{"formula": "Sc3CS2", "sg": "Immm, orthorhombic", "case": "(011) face, terminated by S over Sc", "xc": "DFT-r2SCAN", "electron work function [eV]": 4.95}
{"formula": "NbTiC2", "sg": "Pmmn, orthorhombic", "xc": "DFT-PBEsol", "frequency of the lowest Γ-point optical mode (negative values denote imaginary frequencies) [cm^-1]": 177.6, "electron-phonon coupling parameter": 0.553, "electronic mean free path at room temperature [nm]": 5.954}
{"formula": "ZrCu2Al5", "sg": "I4/mmm", "xc": "DFT-r2SCAN", "B0 [GPa]": 121}
{"formula": "RuCoSi2", "sg": "P21, monoclinic", "case": "(100) face, film 9.1 angstroms in thickness", "xc": "DFT (LDA)", "remark": "doubtful: it includes the strain energy of another functional's geometry", "E_surf [J/m^2]": 2.77}
{"formula": "GaSb3N3As", "sg": "P3m1, trigonal", "xc": "DFT-PBEsol", "frequency of the lowest Γ-point optical mode (negative values denote imaginary frequencies) [cm^-1]": 15.56}
{"formula": "GaAs–Hg0.5Mg0.5S0.875Te0.125 heterointerface, pseudomorphic on Cd0.625Mg0.375S(110)", "xc": "HSE06+SOC", "VBM of GaAs relative to Hg0.5Mg0.5S0.875Te0.125 [eV]": 0.890, "calculated band gap Eg of GaAs [eV]": 0.870, "calculated band gap Eg of Hg0.5Mg0.5S0.875Te0.125 [eV]": 1.637}
{"formula": "TaW3S4Se4", "sg": "Imm2, orthorhombic", "xc": "rVV10", "density of electronic states g(E) within roughly 0.4 eV on either side of the Fermi level [states/eV per atom]": 0.308}
{"formula": "Sc5MgPd4", "sg": "P4/mmm, tetragonal", "xc": "DFT-r2SCAN", "volume per atom [A^3/atom]": 19.1}
{"formula": "Sc2AsTe", "sg": "R-3m", "case": "+1% uniaxial strain along [11-20]", "xc": "CHGNet 0.3.0 (machine-learned potential)", "total energy per atom referenced to zero strain [meV per atom]": 0.271, "longitudinal stress in uniaxial tension (+) or compression (−) [GPa]": 0.357}
{"formula": "Ti2VPtC", "sg": "P4/mmm, tetragonal", "xc": "DFT-r2SCAN", "ε2^inter(3 eV)": 19, "ε2^inter(5 eV)": 9.8}
{"formula": "VSbO5", "sg": "C2/c, monoclinic", "xc": "DFT-r2SCAN", "mean on-site interatomic force constant (IFC) for V [N/m]": 798, "mean on-site interatomic force constant (IFC) for Sb [N/m]": 554, "mean on-site interatomic force constant (IFC) for O [N/m]": 263}
{"formula": "Nb4MoSi3", "sg": "I4/mcm, tetragonal", "xc": "DFT-r2SCAN", "unscreened Drude plasma energy [eV]": 3.10, "minimum unscreened ħω_p over polarizations [eV]": 2.72, "lowest plasmon energy [eV]": 20.67, "fraction of incident sunlight absorbed by an opaque specimen [%]": 41, "visible light transmittance of a 10 nm film [%]": 19, "width of the hyperbolic region [eV]": 0.00}
{"formula": "PbCe2Br8", "sg": "C2/m, monoclinic", "xc": "r2SCAN+rVV10", "formation energy [eV atom⁻¹]": -1.84}
{"formula": "C6H4N2O7", "sg": "P21", "xc": "r2SCAN+rVV10", "volume per atom [A^3/atom]": 9.2, "experiment": "volume 9.60 Å³/atom (153 K, diffraction)"}
{"formula": "Sc2NiGeSi", "sg": "C2/m, monoclinic", "xc": "DFT-r2SCAN", "Curie transition temperature [K]": 139, "mean-field estimate of the ordering temperature [K]": 217, "Weiss temperature θW [K]": 217, "spin wave (SW) bandwidth WSW [meV]": 276}
{"formula": "GeNb2O6", "sg": "Cc", "xc": "DFT-r2SCAN", "remark": "signs depend on the cell's orientation", "r13^ion [pm/V]": 7.03, "r53^ion [pm/V]": 6.75, "r11^ion [pm/V]": 5.96, "r51^ion [pm/V]": 4.91, "r62^ion [pm/V]": 3.32, "r42^ion [pm/V]": 2.37}
{"formula": "Ti3Bi2", "sg": "R-3m", "xc": "OFR2", "density of electronic states g(E) within roughly 0.2 eV on either side of the Fermi level [states/eV per atom]": 0.708}
{"formula": "Lu2ScSn3O6", "sg": "C2/m, monoclinic", "xc": "DFT-r2SCAN", "formation energy [eV atom⁻¹]": -2.62}
{"formula": "ZnIn2Se2S2", "sg": "C2, monoclinic", "case": "at a temperature of 600 K", "xc": "r2SCAN+rVV10", "ω at 50% κph accumulation (100 nm grains) [cm^-1]": 41, "ω at 90% κph accumulation (100 nm grains) [cm^-1]": 79}
{"formula": "K2MnZr2Te6", "sg": "C2/m", "xc": "r2SCAN+rVV10", "electron band mass [m₀]": 0.98}
{"formula": "Sb2O3", "sg": "Fd-3m, cubic", "xc": "DFT-r2SCAN", "ρ [g/cc]": 5.36, "cohesive energy (E_coh) [eV atom⁻¹]": 4.10, "experiment": "density 5.5 g/cm³ (senarmontite, 298 K); Sb2O3 (phase not stated): cohesive energy 4.14 eV per atom (heats of formation)"}
{"formula": "LaCu6Ge2", "sg": "P4/mmm, tetragonal", "xc": "DFT-r2SCAN", "B0 [GPa]": 113}
{"formula": "Ti2PtAuAl2", "sg": "P-6m2, hexagonal", "case": "(10-10) face, terminated by a half-occupied layer of AuAl over PtAl", "xc": "DFT-r2SCAN", "electron work function [eV]": 4.39}
{"formula": "Pb4O2SBr2", "sg": "C2/m, monoclinic", "xc": "HISS", "electron band mass [m₀]": 0.29}